Lanthanum
First electron affinity: 0.56 eV

Chlorine
First electron affinity: 3.61 eV

Lutetium
First electron affinity: 0.24 eV

Magnesium
First electron affinity: no stable anion

Copper
First electron affinity: 1.24 eV

Rhodium
First electron affinity: 1.14 eV